crystal  symmetry  case  functional  result  experimental value
hexagonal TaMo3N4  P-6m2  -  MACE-MPA-0 (machine-learned potential)  elastic constant C44 160.7 GPa; Poisson's ratio (Hill average) 0.299; longitudinal speed of sound in a polycrystal 7.733 km/s; transverse speed of sound in a polycrystal 4.137 km/s; elastic Debye temperature 632.5 K  -
tetragonal SrCdBi2  I4/mmm  -  GGA-PBEsol  rise of pressure for each kelvin at fixed volume and 300 K by PBEsol 1.92 MPa/K; adiabatic warming under pressure at 300 K by PBEsol 12.6 K/GPa  -
GeSb2I2  R-3m  temperature: 300, bands: hse06, carriers: holes, doping: 19  perturbation theory (r2SCAN)  electronic permittivity, as AMSET was given it 10.0  -
hexagonal hafnium(IV) silicate (HfSiO4)  P63mc  -  r2SCANh  theoretical band gap 6.15 eV  HfSiO4 (amorphous): band gap 6.0 eV
monoclinic caesium metagermanate (Cs2GeO3)  C2/m  -  r2SCAN+rVV10  lowest optical vibration at Γ 33 cm⁻¹; highest vibration at Γ, with the longitudinal shift 833 cm⁻¹  -
double perovskite caesium silver antimony chloride  -  -  GGA-PBE  static permittivity 15.2  -
CsGa3  I-4m2  -  HSE  theoretical band gap 0.47 eV  -
CaF2  Fm-3m  Cl substituting for F, 1 in 32  r2SCAN0+D4  theoretical widest gap near the Fermi level 9.255 eV; theoretical gap between filled and empty levels 9.255 eV  undoped CaF2 (Fm-3m): band gap 11.8 eV
rhombohedral InGaNAs  R3m  -  r²SCAN  energy of formation 0.12 eV per atom  -
tetragonal Cs2Mn3Cl12  P-4m2  -  GGA-PBE  net moment 0.69 μB per atom  -
orthorhombic PuSc4  Amm2  -  GGA-PBE  net moment 0.00 μB per atom  -
hexagonal ordered In0.5Ga0.5S  P-6m2  -  PBE+D3(BJ)  lattice constant a 3.735 Å; lattice constant c 15.76 Å  -